Simulation summary

compound  symmetry  system  expt.  theory  remark  result
K2Bi2US6  C2/m, #12  -  -  r²SCAN+rVV10  -  electron effective mass 20.00 m_e
KTiVBr6  C2/c, #15  -  -  r²SCAN+U+rVV10  -  effective mass of electrons at an angle of 5° to the normal of the (100) plane 9.0 m_e; effective mass mn* for electrons 5° away from the c axis 47 m_e
orthorhombic silicon diarsenide  Pbam, #55  -  -  r²SCAN+SOC  The undoped crystal's own electrons and holes change the coefficient by 10 μV/K or more up to 10¹⁸ per cm³ at 900 K, and the second set's often at heavier doping and lower temperature too. Those values hang on the gap, and on giving electrons and holes the same relaxation time. r2SCAN usually makes a gap too narrow. HSE06 gives these bands a gap of 1.50 eV  electrical conductivity per relaxation time σ/τ of the undoped material at 600 K 6.3e-05 ×10¹⁸ per Ω m s; electrical conductivity per relaxation time σ/τ of the undoped material at 900 K 0.0057 ×10¹⁸ per Ω m s
helvite (Be3Mn4Si3O12S)  -  -  -  vdW-DF2  -  E_form -2.52 eV/atom
Sr2NaO2I  R-3m, #166  -  -  SevenNet-l3i5 (machine-learned potential)  -  wavenumber of the lowest-lying optical phonon at the Brillouin zone centre (negative if imaginary) 37.02 1/cm
barium zirconium borate  R-3, #148  Va(Zr) defect, in the growth regime where the defect forms most readily  -  r²SCAN with HSE06 band edges  -  midgap formation energy 3.20 eV
Ca3UO6  R-3  -  -  DFT (r2SCAN)  -  energy offset between the first and second valence bands 0.00 eV
CoGa2Al(001)  Cmcm, #63  outermost layer Ga, subsurface CoAl  -  DFT (r2SCAN)  -  work function φ 4.14 eV
zinc tetraphosphide  P4_12_12, #92  electrons  -  HSE06+SOC  -  Seebeck coefficient at 600 K and a carrier concentration of 1e+18 cm⁻³ -708 uV/K; Seebeck coefficient at 600 K and a carrier concentration of 1e+19 cm⁻³ -510 uV/K; Seebeck coefficient at 600 K and a carrier concentration of 1e+20 cm⁻³ -315 uV/K; Seebeck coefficient at 600 K and a carrier concentration of 1e+21 cm⁻³ -140 uV/K
ZrPt9In2  P4/mmm, #123  -  -  DFT (r2SCAN)  -  ε1 at 633 nm 6.9; imaginary part of the dielectric constant at a wavelength of 633 nm 43
La4MgNi  F-43m, #216  -  -  DFT (r2SCAN)  -  number of electrons per f.u. not assigned to any atom 0.11
Pd6In2P  P-62m  -  -  DFT (r2SCAN)  metallic, and in good metals electrons carry most of the heat  Pugh ratio (K/G) 3.51; speed of sound (longitudinal) 4.47 km s⁻¹; speed of sound (transverse waves) 2.03 km s⁻¹; average elastic wave velocity vm 2.29 km s⁻¹; Debye temp. 271 K; glass limit of κ_lat 0.75 W/(m·K)
Nb2Ir2In  P4/mbm, #127  -  -  DFT (r2SCAN)  -  σ_abs/V for a small spherical nanoparticle in water at λ = 400–700 nm 9.2 μm²/μm³; σ_abs/V for a small spherical nanoparticle in water at λ = 700–1350 nm 3.4 μm²/μm³
Ca3Ni7Zn2  R-3m, #166  -  -  DFT (r2SCAN)  -  EFG tensor eigenvalue Vzz for Zn -7.49 ×10²¹ V/m²; Zn-site field-gradient asymmetry parameter 0.00; modulus of the zinc nuclear quadrupole coupling e²Qq/h 22.1 MHz; highest nuclear quadrupole resonance frequency of zinc 6.63 MHz
TlBiS4  Pcca, #54  temperature: 900, bands: hse06, carriers: electrons, doping: 19  -  strained cells' levels (r²SCAN, without spin-orbit coupling)  -  deformation potential constant E1 for electrons 3.2 eV
BiCuIrO5  P-1, #2  -  -  r²SCAN+U  -  EFG tensor eigenvalue Vzz for Bi 14.0 ×10²¹ V/m²; Bi-site field-gradient asymmetry parameter 0.56; modulus of the bismuth nuclear quadrupole coupling e²Qq/h 143 MHz; highest nuclear quadrupole resonance frequency of bismuth 23.2 MHz; EFG tensor eigenvalue Vzz for Cu -9.42 ×10²¹ V/m²; Cu-site field-gradient asymmetry parameter 0.28
spinel Y2CdS4  Fd-3m, #227  -  -  r²SCAN+rVV10  -  frequency of the highest phonon mode 348 1/cm; maximum longitudinal phonon frequency at the Gamma point 345 1/cm; first moment of the normalized phonon density of states 190 1/cm; Debye temperature ΘD based on the mean phonon frequency ⟨ω⟩ 364 K; widest gap in the phonon density of states 10 1/cm; ZPVE 35.3 meV atom⁻¹
Sr3Cu2Sn7  Cmmm, #65  -  -  DFT (r2SCAN)  -  density of electronic states at εF 0.36 per eV per atom
sodium uranate(V)  Pnma, #62  300 K  -  r²SCAN+U  -  median mean free path (MFP) of heat-conducting phonons 15 nm; median speed of heat-carrying phonons 2.4 km s⁻¹; thermal-conductivity-weighted median phonon lifetime 6.0 ps
cobalt carbonate  Pnma, #62  -  -  r²SCAN+U  -  specific isochoric heat capacity cv at T = 298 K 0.649 J/(g K)
TmNi4B  P6/mmm, #191  -  volume 12.28 Å³/atom (diffraction)  DFT (r2SCAN)  -  V/N 11.9 Å³/atom
P6/mmm LaCu2(0001) on I41/amd TiO2(101)  -  -  -  r²SCAN+rVV10  -  shortest interatomic distance across the interface 2.28 Å; interfacial dipole energy -2.19 eV
ordered In0.5Ga1.5Hf3N3Cl3  P-3, #147  -  -  r²SCAN+rVV10  -  total magnetic moment per atom 0.00 μ_B/atom
NaSrTeF  P4/nmm, #129  -  -  DFT (r2SCAN)  -  elastic shear modulus 20 GPa; E-modulus 52 GPa